Computed values

r2SCAN run on ZrB2 on CdZnTe2(110) finished: interface energy = 1.76 J/m²
HSE06 run on TlInCl3 [R3, No. 146] finished: calculated band gap = 2.68 eV
r2SCAN run on Eu3Ga2P4 [C2/c] finished: interband ε2 (0.5 eV) = 15, interband ε2 (0.75 eV) = 11, interband ε2 (1 eV) = 7.2, interband ε2 (1.25 eV) = 5.0, interband ε2 (1.5 eV) = 3.6, interband ε2 (2 eV) = 3.3
r2SCAN+rVV10, corrected for spin-orbit coupling run on C15 PrPt2 finished: formation energy = -1.08 eV per atom
r2SCAN run on Ca2Ir3In5 [Cmc21] finished: mean Bader basin volume (Ca) = 13.6 Å³, mean Bader basin volume (Ir) = 27.7 Å³, mean Bader basin volume (In) = 20.9 Å³
r2SCAN shifted to the HSE06 gap with spin–orbit coupling run on PbLuCuS3 [Cmcm, No. 63] finished: refractive index at 589 nm (along a) = 3.48, refractive index at 589 nm (along b) = 3.37, refractive index at 589 nm (along c) = 3.28
r2SCAN run on Y3Ni4In7 [C2/m, No. 12] finished: nearest neighbours (Ni–In) = 2.57 Å, nearest neighbours (Y–Ni) = 3.08 Å
r2SCAN+rVV10 run on FeNb4Te4 [Pbam, No. 55] finished: bulk modulus = 29 GPa
r2SCAN run on WTeO6 (10-11) [R-3, No. 148], top layer half a plane of Te, then O finished: surface energy = 1.02 J/m²
r2SCAN+U, scaled to measurement run on ordered Sr0.2Ca0.8O [C2/m, No. 12] finished: energy of Mn²⁺'s emission from r2SCAN+U = 2.00 eV
r2SCAN+rVV10 run on C6H11NO4 [C2, No. 5] finished: field gradient Vzz (N) = 2.88 ×10²¹ V/m², field gradient's asymmetry (N) = 0.63, quadrupole coupling size (N) = 1.42 MHz, highest NQR line (N) = 1.29 MHz
r2SCAN run on Y3Mg3PtAl2 [P-62m, No. 189] finished: elastic constant (C11) = 111 GPa, elastic constant (C12) = 33.6 GPa, elastic constant (C13) = 57.1 GPa, elastic constant (C33) = 91.8 GPa, elastic constant (C44) = 59.4 GPa
HSE06+D3(BJ) run on Hf5SSe5Te4 [P3m1, No. 156] finished: calculated band gap = 0.00 eV
PBEsol run on Cd3AsCl3 [Pm, No. 6] finished: volume = 31.4 Å³ per atom [measured: Cd3AsCl3 (Pnma): volume = 26.93 Å³/atom (diffraction)]
r2SCAN run on MnIrS3 [R-3], at 300 K finished: frequency below which heat is carried in 100 nm grains (50%) = 62 cm-1, frequency below which heat is carried in 100 nm grains (90%) = 146 cm-1
Meep, on PBEsol run on W2Fe3P [P63/mmc], gap: HSE06, wavelength: 365, period: 100, width: 30, height: 150 finished: wire grid's extinction ratio at 365 nm = 41.1 dB, wire grid's transmittance at 365 nm = 64 %